Q: What does PET-MAD-S 1.6 (machine-learned potential) give for Sb4S3Te3 (space group C2/m, no. 12)?
A: The volume is 30 Å³ per atom.

Task: estimate the DFT-r2SCAN result for TiMo3 (space group P2/m, no. 10).
Answer: volume 16 Å³ per atom

Q: What does DFT-r2SCAN give for GeAs2Te2 (space group P21/m, no. 11)?
A: The volume is 28 Å³ per atom.

Task: estimate the DFT-PBEsol result for rock salt CaS (P = 3 GPa).
Answer: volume 21 Å³ per atom
In experiments on CaS (Fm-3m) at ambient pressure, the volume is 23.03 Å³/atom (diffraction).